DFT (r2SCAN) predicts that Ge2La3Sc (space group Immm) has an optical dielectric constant (real part, 633 nm) of 1.5 and an imaginary part of the dielectric function at 633 nm of 18.
r2SCAN+rVV10 with HSE06 band edges gives the trigonal tin diselenide (0001)/rhombohedral bismuth telluride (0001) heterojunction a valence band offset of SnSe2 with respect to Bi2Te3 of -0.830 eV and a conduction band offset of SnSe2 with respect to Bi2Te3 of 0.177 eV.
DFT (r2SCAN) gives Ir3Rh3Ta2 (space group Pmmm) a volume-specific absorption cross-section σ_abs/V of a small sphere in H₂O (400–700 nm) of 6.0 μm²/μm³ and a volume-specific absorption cross-section σ_abs/V of a small sphere in H₂O (700–1350 nm) of 3.6 μm²/μm³.
DFT (r2SCAN) gives La2Pt3CuP4 (space group P-4m2) a Fermi-level DOS projected onto La 5d orbitals (per eV per La atom) of 0.25, a Fermi-level DOS projected onto La 4f orbitals (per eV per La atom) of 0.065, a Fermi-level DOS projected onto Pt 5d orbitals (per eV per Pt atom) of 0.20, a Fermi-level DOS projected onto Cu 3d orbitals (per eV per Cu atom) of 0.091 and a Fermi-level DOS projected onto P 3p orbitals (per eV per P atom) of 0.20.
DFT (r2SCAN) predicts that Y2Mn2C3 (space group C2/m) has a volume per atom of 13 Å³/atom.
DFT (r2SCAN) gives IrScSi2 (space group Pnma) a minimum iridium–silicon bond distance d_min of 2.42 Å and a minimum scandium–silicon bond distance d_min of 2.75 Å.
r2SCAN+rVV10 predicts that Ac2OTe2 (space group Ibam) has a 6d orbital population per Ac atom (occupied states) of 1.5, a mean energy of the filled actinium 6d states measured from the valence band edge of -3.00 eV, a 5f orbital population per Ac atom (occupied states) of 0.5, a mean energy of the filled actinium 5f states measured from the valence band edge of -2.52 eV, a 2p orbital population per O atom (occupied states) of 4.6 and a mean energy of the filled oxygen 2p states measured from the valence band edge of -3.38 eV.
hybrid DFT (HSE06) predicts that B6BrCs3H12Se4(10-10) (space group P6_3mc) (outermost layer half a layer of H2Br2, subsurface 2 H, from the bulk band edges) has a valence band maximum below the vacuum level of 6.8 eV.
DFT (r2SCAN) gives chromium(II) phosphide (space group Pnma) a volume per atom of 14 Å³/atom.
r2SCAN+rVV10 predicts that C8H6ClNO4 (space group P-1) has a volume per atom of 10 Å³/atom. In experiments on it, the volume is 11.35 Å³/atom (293 K, diffraction).
DFT (r2SCAN) gives Ca2IN (space group P6_3/mmc) a static k value of 14.
DFT (r2SCAN) gives LaO6Pm2Rb3 (space group C2/m) (remark: 4f levels left out) a formation energy relative to the convex hull of 1 meV/atom and a mass per unit volume of 5.71 g cm⁻³.
DFT (r2SCAN) predicts that La5PtGe2 (space group Pbam) has an unscreened plasma energy of the conduction electrons of 1.63 eV, a smallest eigenvalue of the unscreened plasma frequency tensor of 1.08 eV, a first (lowest) plasmon energy of 12.51 eV, a negative of the ratio of the real to the imaginary part of the permittivity at 633 nm of 0.08, a total solar absorptance of an opaque surface of 46 % and a luminous transmittance T_lum for a 10 nm thin film of 29 %.
DFT (r2SCAN) predicts that CsRb2KSb2O5 (space group Cm) has an energy separation between the two highest valence bands of 0.39 eV.
SevenNet-l3i5 (machine-learned potential) predicts that AcCs2LaSe4 (space group P2/m) has a lowest zone-centre optic mode frequency (negative when imaginary) of 31.01 cm-1.
hybrid DFT (HSE06) gives C13H12AlCl3N2 (space group P-1) a calculated minimum vertical gap between the valence and conduction bands of 4.00 eV and a calculated E_g (with SOC) of 4.00 eV.
r2SCAN+rVV10 gives amorphous Hf60Y32La8 oxide (remark: a learned potential made the glass) a mass density ρ_m of 7.995 g cm⁻³, an elastic modulus (E) of 136.032 GPa, a mean cation coordination number of 6.573, a mean nearest-neighbour bond distance of 2.215 Å and an energy of formation of -3.792 eV/atom.
DFT (r2SCAN) gives Ba3Rh4In2 (space group C2/m) a Fermi-level DOS projected onto Ba 5d orbitals (per eV per Ba atom) of 0.26, a Fermi-level DOS projected onto Rh 4d orbitals (per eV per Rh atom) of 0.65, a Fermi-level DOS projected onto In 5s orbitals (per eV per In atom) of 0.032 and a Fermi-level DOS projected onto In 5p orbitals (per eV per In atom) of 0.44.
DFT (r2SCAN) predicts that GaNi5Sc6 (space group Cmmm) has an ω_p of 5.01 eV, a square root of the mean-square Fermi velocity of 4.72 ×10⁵ m/s, a product of resistivity and mean free path of 9.63 ×10⁻¹⁶ Ω m², a lowest plasma frequency ω_p of 4.71 eV, a ħω_p (max) of 5.18 eV and a ρ × λ (best axis) of 8.95 ×10⁻¹⁶ Ω m².
r2SCAN+U+rVV10 gives chromium pentafluoride (space group C2/c) a 3d orbital population per Cr atom (occupied states) of 3.6, a mean energy of the filled chromium 3d states measured from the valence band edge of -4.39 eV, a 2p orbital population per F atom (occupied states) of 5.4 and a mean energy of the filled fluorine 2p states measured from the valence band edge of -3.06 eV.
r2SCAN+rVV10 predicts that amorphous aluminum hafnium oxide (Al0.61Hf0.39O1.695) (remark: a learned potential made the glass) has a harmonic phonon specific heat at 100 K of 0.142 J/(g K), a harmonic phonon specific heat at 150 K of 0.229 J/(g K), a harmonic phonon specific heat at 200 K of 0.304 J/(g K), a harmonic phonon specific heat at 250 K of 0.364 J/(g K), a harmonic phonon specific heat at room temperature of 0.411 J/(g K) and a harmonic phonon specific heat at 400 K of 0.473 J/(g K).
DFT (r2SCAN) predicts that the Ti–Zr antisite pair in O8TiZr3 (space group I-42m) (charge: 0) has a ΔE for site exchange of a nearby atom pair of 0.42 eV.
DFT (r2SCAN) predicts that BaIn2Ga2 (space group I4/mmm) has an ω_p of 3.91 eV, a square root of the mean-square Fermi velocity of 8.81 ×10⁵ m/s, a product of resistivity and mean free path of 29.9 ×10⁻¹⁶ Ω m², a lowest plasma frequency ω_p of 2.83 eV, a ħω_p (max) of 4.35 eV and a ρ × λ (best axis) of 24.8 ×10⁻¹⁶ Ω m².
PET-OMat-S+D3(BJ) (machine-learned potential) predicts that Mg2N4SiSn (space group I-42m) has an elastic stiffness c44 of 111.7 GPa, a Poisson's ratio (Voigt–Reuss–Hill average) of 0.279, a longitudinal wave speed c_L in a polycrystal of 7.770 km s⁻¹, a transverse acoustic velocity v_T in polycrystalline form of 4.300 km s⁻¹ and a Debye temperature (elastic) of 621.2 K.
DFT (r2SCAN) predicts that NbVW (space group Imma) has a reflectance at 450 nm of 62 %, a reflectance at 550 nm of 61 %, a reflectance at 633 nm of 61 % and a reflectance at 650 nm of 61 %.
r2SCAN+U gives Ba4FeTi2O10 (space group Cmce) a magnetization M of 0.1 Bohr magnetons per atom.
DFT (r2SCAN) predicts that Al11CaFe (space group C2/m) has a shear elastic modulus of 44.4 GPa, an elastic modulus (E) of 113 GPa, a Poisson ratio of 0.27, a mass per unit volume of 3.01 g cm⁻³, a bulk modulus under hydrostatic loading of 81.1 GPa and an elastic anisotropy (universal index) of 0.26.
DFT (r2SCAN) predicts that a Ca-on-Hf substitution adjacent to a Ca-on-Hf substitution (Ca_Hf–Ca_Hf) in m-hafnium oxide (remark: the host may rearrange around Ca_Hf–Ca_Hf(-2); the host may rearrange around Ca_Hf(0)) has a complex binding energy (Ca_Hf′′ + Ca_Hf× ⇌ (Ca_Hf–Ca_Hf)′′, positive means attraction) of 0.91 eV.
r2SCAN+rVV10 gives technetium trichloride (space group R-3m) (remark: without LO-TO splitting) a maximum zone-center phonon frequency (no LO-TO splitting) of 394 cm-1.
DFT (r2SCAN) predicts that Y3Mg2In4 (space group C2/m) has a minimum magnesium–indium bond distance d_min of 2.81 Å, a minimum yttrium–indium bond distance d_min of 3.31 Å and a minimum yttrium–magnesium bond distance d_min of 3.33 Å.
DFT (r2SCAN) predicts that CaSc2Zn9 (space group R-3m) has an average Bader volume per Ca atom of 13.9 Å³, an average Bader volume per Sc atom of 12.6 Å³ and an average Bader volume per Zn atom of 18.0 Å³.
r2SCAN+rVV10 predicts that CuGeInSe4 (space group I-4) (at 300 K) has a phononic part of the thermal conductivity for heat flow along the crystallographic a axis of 4.0 W/mK, a κ_L,b of 4.0 W/mK and a lattice part of the thermal conductivity along c of 6.1 W/mK.